First-principles data

When P substituting for N in Zr3Zn3N [Fd-3m] (1 in 4) is calculated with GGA-PBEsol (remark: doubtful: the average over energy may be far from the value at the Fermi level itself, and can even change the other way), the N(E) within ~0.4 eV of E_F is 0.632 states/eV per atom.
When NaZnPO4 [P21/c] is calculated with HSE06 hybrid DFT, the ion-clamped dielectric constant is 2.33, the refractive index is 1.53, the birefringence is 0.008, the optical reflectivity at photon energies below E_g is 0.043 and the α_e is 7.00 Å³ per formula unit.
We ran GFN1-xTB (tight binding) on Cu2HgBrCl2I [P1] (+1.6% biaxial strain in the (001) plane, other dimensions held) and found that its frequency of the lowest Γ-point optical mode (negative values denote imaginary frequencies) is 47.90 cm^-1.
When BaPb3 [R-3m, #166] is calculated with r2SCAN meta-GGA, the barium 5p occupation number per atom is 5.9, the normalized first moment of the occupied Ba 5p projected density of states about E_F is -14.07 eV, the lead 6s occupation number per atom is 1.8, the normalized first moment of the occupied Pb 6s projected density of states about E_F is -8.30 eV, the lead 6p occupation number per atom is 2.6 and the normalized first moment of the occupied Pb 6p projected density of states about E_F is -2.09 eV.
We ran GGA-PBEsol on ScNi3B2 [P6/mmm, #191] and found that its N(E) within ~0.2 eV of E_F is 0.634 states/eV per atom.
Experiment gives CO2 (Pa-3) at ambient pressure a volume of 14.82 Å³/atom (150 K, diffraction). When CO2 (carbon dioxide) [R-3c, #167] (under 1 GPa) is calculated with PET-OMAD-S+D3(BJ) (machine-learned potential), the volume per atom is 13.1 Å^3/atom.
We ran r2SCAN meta-GGA on Zr3NiRhIrAl3 [P-6, #174] and found that its resistivity × MFP, worst axis is 58.1 ×10⁻¹⁶ Ω m².
When N on O's site next to a vacancy of La in hexagonal La2O3 [P-3m1] is calculated with HSE06 hybrid DFT (remark: N_O–v_La(+4) may not be converged), the net spin magnetic moment m_s at defect charge +4 is 0 μ_B.
We ran r2SCAN+U+rVV10 on RuVCl6 [P31m, #157] and found that its C11 is 26.2 GPa, its C12 is 6.6 GPa, its C13 is 5.0 GPa, its C33 is 101 GPa, its C44 is 3.7 GPa and its C15 is 0.1 GPa.
We ran r2SCAN meta-GGA on Ti4Ni3Rh [R-3m] and found that its L* is 70, its colour parameter a* is 0.00, its b* value is -11 and its CIELAB chroma is 11.
We ran r2SCAN meta-GGA on Li4Ca3Si2N6 [C2/m] and found that its r²SCAN fraction of the positive part of CTE(300 K) compensated by modes with γ_i < 0 is 0.00 %, its r2SCAN full-QHA average linear CTE at room temperature is 12.8 ×10⁻⁶ K⁻¹ and its adiabatic-to-isothermal elastic relaxation strength at room temperature with the r2SCAN meta-GGA is 15.58 parts per thousand.
When K2TeO3 (potassium tellurite) [P-3, #147] is calculated with HSE06 hybrid DFT (remark: without LO-TO splitting), the highest Γ-point phonon frequency is 786 cm^-1.
We ran r2SCAN+rVV10 on C14H11CsO4 [C2/c, #15] and found that its mean Bader charge on cesium atoms is 0.92 e, its mean Bader charge on hydrogen atoms is 0.12 e, its mean Bader charge on carbon atoms is 0.21 e and its mean Bader charge on oxygen atoms is -1.27 e.
Experiment gives unstrained HgS (P3121) a band gap of 2.1 eV (red form). When cinnabar (mercury sulfide) [P3_221, #154] (+3% equibiaxial strain in (0001), other strain components zero) is calculated with HSE06+D3(BJ), the computed band gap E_g is 2.40 eV.
When Fm-3m BaO(100) on R-3m Th3N4(0001) is calculated with r2SCAN+rVV10, the ideal work of separation is 0.793 J m-2, the shortest interatomic distance across the interface is 2.24 angstrom and the interface dipole is -2.03 eV.
We ran r2SCAN meta-GGA on Sc3HfAl8(0001) surface [R3m, #160] (terminated by Sc over Al, Sc, 3 Al and Hf) and found that its workfunction is 3.52 eV.
We ran HSE06+SOC on holes in KHSeO3 [P-1] and found that its S at carrier concentration 1e+18 cm⁻³ and T = 600 K is 766 μV/K, its S at carrier concentration 1e+19 cm⁻³ and T = 600 K is 568 μV/K, its S at carrier concentration 1e+20 cm⁻³ and T = 600 K is 369 μV/K and its S at carrier concentration 1e+21 cm⁻³ and T = 600 K is 170 μV/K.
When niobium incorporated on the titanium sublattice (Nb(Ti)) in RbTiO(PO4) (rubidium titanyl phosphate) [Pna2_1, #33] (4a position with (x, y, z) = (0.13, 0.5, 0.57)) is calculated with r2SCAN with HSE06 band edges, the FWHM at room temperature of the luminescence from hole capture by a centre of charge 0 is 0.57 eV.
When free carriers (electrons) in K2Ni3S4 [Fddd, #70] is calculated with HSE06+SOC, the S at carrier concentration 1e+18 cm⁻³ and T = 600 K is -732 μV/K, the S at carrier concentration 1e+19 cm⁻³ and T = 600 K is -534 μV/K, the S at carrier concentration 1e+20 cm⁻³ and T = 600 K is -336 μV/K and the S at carrier concentration 1e+21 cm⁻³ and T = 600 K is -142 μV/K.
When LaIr2Zn2 [I4/mmm, #139] is calculated with rev-vdW-DF2, the computed band gap E_g is 0.00 eV.
When BeTe [R-3m] is calculated with r2SCAN+rVV10 shifted to the HSE06 gap, the E_onset (direct absorption, α = 1/μm) is 3.99 eV, the computed E_onset − E_g is 1.35 eV, the E_onset (direct absorption, α = 10/μm) is 4.36 eV, the linear absorption coefficient (direct transitions, 589 nm) is 0.00 per μm and the ideal solar cell efficiency for a 0.5 μm thick absorber with direct absorption only is 0.3 %.
We ran WC on PbO2 (lead dioxide) [Pnma, #62] and found that its N(E) within ~0.4 eV of E_F is 0.596 states/eV per atom.
When Sc3Pd2Pt [P-3m1] is calculated with r2SCAN meta-GGA, the ε_2^inter(3 eV) is 3.7 and the ε_2^inter(5 eV) is 15.
When Mg4HgTe5 [R-3m] is calculated with r2SCAN meta-GGA, the volume per atom is 26.9 Å^3/atom.